{"formula": "CaLaO₆SbSr", "sg": "P-1", "xc": "DFT (r2SCAN)", "stiffness matrix element C44 [GPa]": 54.8, "stiffness matrix element C55 [GPa]": 51.0, "stiffness matrix element C66 [GPa]": 71.8, "stiffness matrix element C14 [GPa]": -4.7, "stiffness matrix element C15 [GPa]": 1.5, "stiffness matrix element C16 [GPa]": 5.0}
{"formula": "ThCoBi", "sg": "F-43m", "case": "temperature: 300, mass of: Bi, mass: 121.8", "xc": "Boltzmann equation in r²SCAN, with Bi's mass set to 121.8", "Tr(κph)/3 at T = 300 K from the phonon Boltzmann equation at the r2SCAN level, with one atomic species assigned a different mass [W/m·K]": 9.37, "largest eigenvalue of κ_lat (r2SCAN, phonon BTE, T = 300 K, one element's mass altered) [W/m·K]": 9.37, "smallest principal component of the lattice thermal conductivity tensor at 300 K from the Boltzmann transport equation with r²SCAN and a modified mass for one element [W/m·K]": 9.37, "κ_lat anisotropy ratio (max/min) at 300 K from the r2SCAN phonon BTE with mass substitution on a single element": 1.00, "isotopically pure average lattice thermal conductivity at 300 K (r2SCAN, BTE, one element's mass changed) [W/m·K]": 9.37, "mean phonon Γ/ω at 300 K (r2SCAN BTE, atomic mass of one species altered) [%]": 1.20}
{"formula": "Si₂Sn₃", "sg": "Imma", "xc": "DFT-PBEsol", "heat of formation [eV per atom]": 0.14}
{"formula": "Tl2P2S6", "sg": "Immm", "case": "holes", "xc": "HSE06 + spin-orbit coupling", "peak τ-scaled power factor σS²/τ at 300 K [×10¹⁰ W/(m K² s)]": 22, "peak τ-scaled power factor σS²/τ at 600 K [×10¹⁰ W/(m K² s)]": 32, "peak τ-scaled power factor σS²/τ at 900 K [×10¹⁰ W/(m K² s)]": 35}
{"formula": "Au₂Cu₃", "sg": "C2/m", "xc": "DFT (r2SCAN)", "interband contribution to ε2 at 0.5 eV": 67, "interband contribution to ε2 at 0.75 eV": 29, "interband contribution to ε2 at 1 eV": 10, "interband contribution to ε2 at 1.25 eV": 4.8, "interband contribution to ε2 at 1.5 eV": 2.8, "interband contribution to ε2 at 2 eV": 8.4}
{"formula": "Hf₂PZr", "sg": "Cmcm", "xc": "DFT (r2SCAN)", "interband contribution to ε2 at 0.5 eV": 24, "interband contribution to ε2 at 0.75 eV": 26, "interband contribution to ε2 at 1 eV": 31, "interband contribution to ε2 at 1.25 eV": 27, "interband contribution to ε2 at 1.5 eV": 27, "interband contribution to ε2 at 2 eV": 22}
{"formula": "MgCrF5", "sg": "C2/c", "xc": "r²SCAN+U", "magnetic moment [μB per atom]": 0.43}
{"formula": "CoMnNi₁₄", "sg": "Amm2", "case": "-3.6% [010] uniaxial strain, lateral dimensions fixed", "xc": "DFT-PBEsol", "magnetic moment [μB per atom]": 0.80}
{"formula": "Ba2Si", "sg": "Pnma", "case": "interstitial H", "xc": "r²SCAN with HSE06 band edges", "E(+1/0) - E_VBM [eV]": 0.30, "donor ionization energy (+1/0) [eV]": 0.00}
{"formula": "wolframite-type MgMoO4", "sg": "P2/c", "case": "(110) surface, 7.2 Å film", "xc": "HISS", "calculated bandgap energy [eV]": 5.20, "measured": "MgMoO4 (C2/m): optical gap = 4.97 eV (the energy at which the edge's Urbach tails converge, from 100 to 500 K, by optical absorption, on a single crystal)"}
{"formula": "zinc oxide (ZnO)", "sg": "F-43m", "case": "Mn-on-Zn substitution, 1 out of 27", "xc": "r²SCAN+rVV10", "calculated max. energy gap near EF [eV]": 0.573, "calculated E_gap (HOMO-LUMO) [eV]": 0.152, "measured": "undoped ZnO (zinc blende, F-43m): band gap = 3.27 eV"}
{"formula": "full-Heusler AlFe₂Nb", "case": "(110) in-plane biaxial strain of +1%", "xc": "DFT (r2SCAN)", "elastic strain energy [meV atom⁻¹]": 3.429, "mean in-plane stress (negative in compression) [GPa]": 4.507}